Computed values

Within DFT (r2SCAN), beta-Si3N4 is found to have a formation enthalpy of -1.3 eV atom⁻¹. When it is measured, the formation enthalpy is -1.226 eV/atom (powder, 298.15 K, fluorine combustion calorimetry).

InGa4P2As3 in Imm2, no. 44 (uniaxial strain ∥ [010]: -1%) was studied in SG4, where its me* equals 0.05 m_0.

Within BLYP, hcp Tm is found to have a longitudinal sound velocity of 3.01 km s⁻¹, a transverse elastic wave velocity of 1.77 km s⁻¹ and a T_Debye of 186 K. Experimentally, it has a longitudinal speed of sound of 3.02 km/s, a transverse speed of sound of 1.77 km/s and a Debye temperature of 200 K (low-temperature limit).

HoPdAs in Pnma, no. 62 was studied in DFT (r2SCAN), where its Ho 5d PDOS per atom integrated over occupied states equals 2.1, its Pd 4d PDOS per atom integrated over occupied states equals 9.3, its Pd 4d-band center vs. EF (occupied states) equals -3.57 eV, its As 4s PDOS per atom integrated over occupied states equals 1.5, its As 4s-band center vs. EF (occupied states) equals -12.01 eV and its As 4p PDOS per atom integrated over occupied states equals 3.8.

rutile SnO2 in P42/mnm (-2.4% biaxial strain in the (100) plane) was studied in hybrid DFT (HSE06), where its cell volume per atom equals 12 Å3/atom. In experiments on unstrained SnO2 (P42/mnm), the volume is 11.91 Å³/atom (diffraction).

Within r²SCAN+rVV10 with independent particles and HSE06's gap, LiZn3AlO8H8Br4Cl2 in P1 is found to have a polarization anisotropy of the absorption onset of 2.64 eV, an ε∞ (IPA) of 3.92 and a photovoltaic efficiency limit for an absorber thickness of 500 nm of 2.7 %.

Sc5Pd4In in P4/mmm, no. 123 was studied in DFT (r2SCAN), where its elastic tensor component C11 equals 156 GPa, its elastic tensor component C12 equals 83.6 GPa, its elastic tensor component C13 equals 87.8 GPa, its elastic tensor component C33 equals 133 GPa, its elastic tensor component C44 equals 46.8 GPa and its elastic tensor component C66 equals 45.7 GPa.

Within r²SCAN+U shifted to the HSE06 gap, CoFeGe2O6 in C2/c is found to have a real part of the refractive index at 589 nm with the electric field 34° off the a axis of 1.97, a b-axis refractive index at 589 nm of 1.98 and a refractive index at 589 nm at 44° to the c axis of 2.03.

ZrSe2Br2 in P-1, no. 2 was studied in r²SCAN+rVV10, where its avg. Bader charge (Zr) equals 2.05 e, its avg. Bader charge (Se) equals -0.41 e and its avg. Bader charge (Br) equals -0.61 e.

Ba2Cu2S3 in C2/m, no. 12 was studied in r²SCAN+rVV10, where its electron DOS mass mde equals 0.69 m_0, its effective density of states in the conduction band at room temperature equals 1.5e+19 per cm³, its energy separation to the next conduction band equals 1.77 eV, its mh* equals 1.4 m_0, its density of states effective mass of holes equals 1.8 m_0 and its effective density of states in the valence band at room temperature equals 6e+19 per cm³.

Sr3Zn4Sn2 in C2/m, no. 12 was studied in DFT (r2SCAN), where its real relative permittivity (n² − k²) at 633 nm equals -5.5 and its absorptive part ε2 of the complex permittivity for 633 nm light equals 16.

Within DFT (r2SCAN), CaRhSi2 in Pnma, no. 62 is found to have an imaginary part of the dielectric constant due to interband transitions at 0.5 eV of 33, an imaginary part of the dielectric constant due to interband transitions at 0.75 eV of 29, an imaginary part of the dielectric constant due to interband transitions at 1 eV of 32, an imaginary part of the dielectric constant due to interband transitions at 1.25 eV of 32, an imaginary part of the dielectric constant due to interband transitions at 1.5 eV of 23 and an imaginary part of the dielectric constant due to interband transitions at 2 eV of 18.

TiTa3O6 in R-3, no. 148 was studied in r²SCAN+U, where its elastic tensor component C11 equals 273 GPa, its elastic tensor component C12 equals 112 GPa, its elastic tensor component C13 equals 122 GPa, its elastic tensor component C33 equals 285 GPa, its elastic tensor component C44 equals 103 GPa and its elastic tensor component C14 equals 28.4 GPa.

Within r²SCAN+rVV10, ordered YTe0.75S0.25 in Cmmm, no. 65 is found to have a partial DOS of Y 4d states at EF per eV and Y atom of 0.63, a partial DOS of Te 5s states at EF per eV and Te atom of 0.006, a partial DOS of Te 5p states at EF per eV and Te atom of 0.059 and a partial DOS of S 3p states at EF per eV and S atom of 0.024.

Within DFT (r2SCAN), a ZrSi2 contact on AlSb (110) is found to have an interface energy per unit area of 0.84 J m⁻².

Conduction electrons in rock-salt KF was studied in r²SCAN + SOC, where its Seebeck coefficient S at T = 900 K and doping concentration 1e+18 cm⁻³ equals -559 μV/K, its Seebeck coefficient S at T = 900 K and doping concentration 1e+19 cm⁻³ equals -362 μV/K and its Seebeck coefficient S at T = 900 K and doping concentration 1e+20 cm⁻³ equals -176 μV/K.

ZrTi2Fe9 in R-3m, no. 166 was studied in r²SCAN + SOC, where its MAE/V equals -0.51 MJ/m³, its E_MAE equals -0.058 meV per magnetic atom and its μ₀M_spin equals 1.27 T.

Within DFT (r2SCAN), Cr3Ni2Rh3 in Immm, no. 71 is found to have an average Bader volume of Cr of 10.1 Å3, an average Bader volume of Ni of 11.8 Å3 and an average Bader volume of Rh of 16.1 Å3.

ZnTa3S6 in P21/m was studied in DFT-PBEsol, where its cell volume per atom equals 19 Å3/atom.

Within DFT (r2SCAN), Sr3Ni4Ir2 in C2/m is found to have a computed band gap of 0.0 eV.

Within TM, La2AlTe in P4/mmm, no. 123 is found to have a cell volume per atom of 32 Å3/atom.

CoNi9Zn2 in P4/mmm, no. 123 was studied in DFT (r2SCAN), where its (ρλ)_max (worst transport axis) equals 14.2 ×10⁻¹⁶ Ω m² and its transport spin polarization equals 56 %.

a LiSrP(11-20) slab in P-6m2, no. 187 (film 8.5 angstroms in thickness) was studied in HISS, where its computed band gap equals 1.2 eV.

Within hybrid DFT (HSE06), C4H8MgN2O8S in P-1 is found to have a computed min. direct gap of 4.56 eV and a computed band gap including spin-orbit coupling of 4.54 eV.